DFT results

tetragonal Ti4Nb3Sn (P4/mmm, No. 123) was studied in DFT (PBE), where its density ρ equals 6.88 g/cm³, its crystal binding energy relative to isolated atoms equals 5.77 eV per atom and its DOS at the Fermi level equals 1.24 per eV per atom. Within DFT (PBE), rock-salt strontium sulfide (Fm-3m, No. 225) is found to have a hole conductivity effective mass (directional harmonic mean) of 0.521 m₀. Within PBE0, monoclinic potassium magnesium carbonate (K2Mg(CO3)2) (Cm, No. 8) is found to have a net magnetization of 0.00 Bohr magnetons per atom. monoclinic calcium chlorite (Ca(ClO2)2) (C2/m, No. 12) was studied in r2SCAN+rVV10, where its density ρ equals 2.58 g/cm³, its energy relative to competing phases equals 321 meV atom⁻¹ and its crystal binding energy relative to isolated atoms equals 3.24 eV per atom. In experiments on Ca(ClO2)2 (phase not stated), the density is 2.71 g/cm³ (298 K). Within r2SCAN+rVV10, tetragonal PaON (P4/nmm, No. 129) is found to have a density ρ of 11.04 g/cm³ and a crystal binding energy relative to isolated atoms of 7.91 eV per atom. orthorhombic Sc2ZrS4 (Cmmm, No. 65) was studied in DFT (PBEsol), where its net magnetization equals 0.00 Bohr magnetons per atom. cubic Sr3WO4F4 (P-43m, No. 215) was studied in hybrid DFT (HSE06), where its theoretical electronic band gap equals 6.93 eV. Within DFT (r2SCAN), rhombohedral Li3MgPdAu3 (R-3m, No. 166) is found to have a density ρ of 10.16 g/cm³, an energy relative to competing phases of 39 meV atom⁻¹ and a DOS at the Fermi level of 0.23 per eV per atom. Within DFT (PBEsol), rhombohedral ordered In0.8Al0.2P (R3m, No. 160) is found to have a cell length a of 4.098 Å, a lattice constant c of 50.22 Å, a density ρ of 4.372 g/cm³, a mean NN distance of 2.486 Å and a shortest interatomic distance of 2.359 Å. rhombohedral Ba2PbTiO6 (R-3m, No. 166) was studied in DFT (r2SCAN) (remark: without LO-TO splitting), where its maximum zone-center phonon frequency (no LO-TO splitting) equals 723 1/cm. Within hybrid DFT (HSE06), TlCdF3 (R-3c) is found to have a theoretical electronic band gap of 5.22 eV. tetragonal TaRhCo2 (P4/mmm, No. 123) was studied in PET-OMat-S (machine-learned potential), where its lowest optical phonon frequency at Γ (imaginary shown as negative) equals 135.4 1/cm. Within DFT (PBE), delafossite silver indium oxide is found to have an atomic volume of 15.3 Å^3/atom. Measurements on it find a volume of 14.63 Å³/atom (diffraction). orthorhombic Rb2Cu2GeS4 (C222, No. 21) was studied in hybrid DFT (HSE06), where its theoretical lowest direct bandgap equals 1.96 eV. Within r2SCAN+rVV10, hexagonal Ra2CaCl6 (P-62m, No. 189) (remark: without LO-TO splitting) is found to have a maximum zone-center phonon frequency (no LO-TO splitting) of 236 1/cm. trigonal PbBiTeI3 (P3m1, No. 156) (carriers: electrons) was studied in a thermal average over PBEsol's bands (fitted to HSE06's, with spin-orbit coupling), where its electron conductivity effective mass (HSE06) equals 0.413 m₀.